Calculations on Ca2AuO2Cl (R-3m) (ε_biax = -2% in the (0001) plane) with RS-DDH yield a calculated direct gap Eg,dir of 4.696 eV. Calculations on wurtzite gallium phosphide (+1.5% [1-100]/[0001] shear strain) with B1WC yield a calculated direct gap Eg,dir of 2.189 eV. As measured, GaP (P63mc) has a band gap of 2.19 eV (nanostructure, film, 10 K, photoluminescence excitation). With r²SCAN+D3(BJ), we obtain for Ag3PO4 (silver orthophosphate) (P-3m1) a calculated direct gap Eg,dir of 1.131 eV. Calculations on Lu4Si3GeO14 (Pm) with r²SCAN+rVV10 yield a calculated direct gap Eg,dir of 5.055 eV. Calculations on PdHgS2 (P3m1) (constrained to the PtHgS2 lattice) with PBEsol yield a calculated direct gap Eg,dir of 0.668 eV. With PBEsol, we obtain for In3Al3P5As (Cm) a calculated direct gap Eg,dir of 1.422 eV. With DD-PBE0, we obtain for AlN (F-43m) a calculated direct gap Eg,dir of 6.018 eV. In experiments on AlN (F-43m), the smallest direct gap is 5.93 eV (film, spectroscopic ellipsometry). With r²SCAN+D3(BJ)-ATM, we obtain for Mg3Cd2ZnSe6 (P3m1) a calculated direct gap Eg,dir of 1.692 eV. With LDA, we obtain for PNO2F6 (C2/m) (ε_biax = +2% in the (001) plane) a calculated direct gap Eg,dir of 3.421 eV. With PBEsol, we obtain for Mg2Pb2SnS5 (R3m) a calculated direct gap Eg,dir of 0.625 eV. With r2SCAN, we obtain for Mg2AsN3 (Cmc21) (+2.25% [100]/[001] shear strain) a calculated direct gap Eg,dir of 3.420 eV. With GW (G₀W₀@r²SCAN), we obtain for Sr2Ca4TeSe5 (C2) a calculated direct gap Eg,dir of 4.205 eV. Calculations on Al5PSb4 (I-4) (at 3 GPa) with PBEsol yield a calculated direct gap Eg,dir of 1.391 eV. With HSE06, we obtain for KCoC4O4 (I-4) a calculated direct gap Eg,dir of 5.168 eV. With MVS, we obtain for YSc2GaN4 (Pm) (constrained to the YIn2GaN4 lattice) a calculated direct gap Eg,dir of 3.112 eV. With HSE06, we obtain for MgZn3SSe3(010) (Cm) (10.0 Å thick film) a calculated direct gap Eg,dir of 3.259 eV. Calculations on scheelite-type zirconium germanate (ε_biax = +4.5% in the (001) plane) with DD-r²SCANH yield a calculated direct gap Eg,dir of 5.956 eV. With HSE06, we obtain for MgSiCl6 (R-3) a calculated direct gap Eg,dir of 4.495 eV. Calculations on ZnBi2PbO6 (R3) with evGW0@r²SCAN yield a calculated direct gap Eg,dir of 2.577 eV. With HSE06, we obtain for MgSc2GeN4 (I-42m) (-1% uniaxial deformation along [100]) a calculated direct gap Eg,dir of 4.373 eV, a strain energy of 0.390 meV/atom and a uniaxial normal stress (compression negative) of -0.894 GPa. Calculations on orthorhombic tin monosulfide (Pnma) (at 4 GPa) with HSEsol yield a calculated direct gap Eg,dir of 1.102 eV. Measurements on SnS (alpha-SnS, orthorhombic Pnma) at ambient pressure find a smallest direct gap of 1.3 eV (single crystal, 300 K, spectroscopic ellipsometry). Calculations on the (110) surface of SrSnS2 (P21/m) (8.8 Å film) with HISS yield a calculated direct gap Eg,dir of 1.575 eV. With evGW0@r²SCAN, we obtain for MgZn2HgTe4 (I-4) a calculated direct gap Eg,dir of 2.062 eV. With HSE06, we obtain for BiNbO4 (bismuth niobate) (I41/a) a calculated direct gap Eg,dir of 4.253 eV. As measured, BiNbO4 (P-1) has an optical gap of 3.36 eV (at an unstated temperature, by diffuse reflectance, on a polycrystal). Calculations on RbScS2 (P63/mmc) with optB88-vdW yield a calculated direct gap Eg,dir of 2.476 eV. With HISS, we obtain for In2Al2PAs3 (R3m) a calculated direct gap Eg,dir of 1.634 eV. With HSE06+D3(BJ), we obtain for ZnSbSe2S (P-1) a calculated direct gap Eg,dir of 1.339 eV, a directionally averaged hole effective mass (harmonic mean) of 0.738 m_e, a Hill shear modulus of 18.91 GPa, a VRH Young's modulus of 48.76 GPa and a Poisson's ratio (Hill) of 0.289. Calculations on Br2ICl (C2/m) (+3% biaxial strain in the (001) plane) with M11-L yield a calculated direct gap Eg,dir of 1.583 eV. Calculations on RbLiTeBr4Cl2 (C2) (constrained to the CsLiTeBr4Cl2 lattice) with LDA yield a calculated direct gap Eg,dir of 2.659 eV. With HSE06+D3, we obtain for a freestanding sheet of Sb2STe2 (P2/m) (2 ML) a calculated direct gap Eg,dir of 0.696 eV. With HSE06, we obtain for UBi2O6 (P-3m1) (ε_biax = +1.5% in the (0001) plane) a calculated direct gap Eg,dir of 3.160 eV. With r²SCANh, we obtain for LuBiC3N6 (R3) ((0001) biaxial strain, ε∥ = +2%, ε⊥ = 0) a calculated direct gap Eg,dir of 3.992 eV.